Calculated properties

PtBi5 (space group Cm)
functional: r2SCAN+rVV10
unscreened Drude plasma energy: 3.94 eV
minimum principal-axis bare plasma energy ħω_p,min: 3.12 eV
ħω of the lowest plasmon: 15.24 eV
−ε1/ε2 at 633 nm: 0.36
αs (opaque sample): 31 %
visible light transmittance of a 10 nm film: 14 %

Ba3ZnNb2O9 (space group P-3m1)
functional: r2SCANh
calculated band gap Eg: 4.22 eV

monoclinic Ba2BiTaO6
functional: B3LYP
calculated largest eigenvalue gap in the neighborhood of the Fermi level: 4.058 eV
calculated HOMO-LUMO energy gap ΔEHL: 4.058 eV
observed: Ba2BiTaO6 (R-3): band gap = 3.2 eV (film, 40 nm, optical absorption)

GdCuO3 (space group R-3c)
functional: r2SCAN
specific heat cv at 298 K: 0.373 J/g·K

V4W5Cr (space group P4/mmm)
functional: r2SCAN
absorptive part of the interband relative permittivity at 0.5 eV: 46
absorptive part of the interband relative permittivity at 0.75 eV: 29
absorptive part of the interband relative permittivity at 1 eV: 33
absorptive part of the interband relative permittivity at 1.25 eV: 33
absorptive part of the interband relative permittivity at 1.5 eV: 28
absorptive part of the interband relative permittivity at 2 eV: 26

c-BN(110) covered by ZrGa
functional: r2SCAN
interfacial energy per unit area (γ_int): 2.86 J m-2

FeRh5Ga4(110) surface (space group P4/mmm), slab thickness = 6.3 Å
functional: PBEsol
calculated band gap Eg: 0.00 eV

ScHOSe (space group P21/m), on the lattice of YHOSe
functional: GW (G₀W₀@r2SCAN)
calculated minimum direct band gap: 3.515 eV

MoCu2Al (space group P4mm)
functional: rSCAN
average volume per atom: 13.2 Å3/atom

BaRhBi3 (space group I4mm)
functional: r2SCAN+rVV10
density of states at the Fermi level with spin-orbit coupling: 0.66 per eV per atom

AlB5P5As (space group Pm), ε = +2% along [010], all other strain components zero
functional: r2SCAN
remark: without LO-TO splitting
highest-frequency Γ mode without LO–TO splitting: 757 cm^-1

Y4CoSe3 (space group P2/c)
functional: r2SCAN
elastic stiffness constant C11: 132 GPa
elastic stiffness constant C12: 35.0 GPa
elastic stiffness constant C13: 47.1 GPa
elastic stiffness constant C22: 124 GPa
elastic stiffness constant C23: 44.4 GPa
elastic stiffness constant C33: 110 GPa

CuNiIn3 (space group P3m1)
functional: PBEsol
basal-plane resistivity scaling figure of merit (ρ0λ): 13.94 10⁻¹⁶ Ω m²
out-of-plane (c-axis) ρλ product: 20.21 10⁻¹⁶ Ω m²
Poisson's ratio νH in the Hill approximation: 0.310
speed of sound (longitudinal, polycrystalline): 4.210 km/s
polycrystalline transverse sound velocity: 2.209 km/s
Debye temperature derived from elastic moduli: 281.0 K

Cs2UF6 (space group P-3m1)
functional: r2SCAN+U
density of states effective mass for electrons: 35 mₑ
conduction band effective density of states Nc at 300 K: 5.1e+21 per cm³
spacing of the two lowest conduction bands in the spin channel of the CBM: 0.00 eV
E_CBM(opposite spin) − E_CBM: 0.55 eV
hole density-of-states effective mass: 22 mₑ
Nv at 300 K: 2.6e+21 per cm³

Cs2HgS2 (space group Pbam)
functional: r2SCAN+rVV10 shifted to the HSE06 gap
index of refraction along a at a wavelength of 589 nm: 2.34
RI at 589 nm (along b): 2.00
refractive index along the c axis at 589 nm: 1.89

Cs4NiPdSbP3 (space group P21/m)
functional: a fit to the RPA's screening (on r2SCAN's bands)
reciprocal screening length: 1.13 Å⁻¹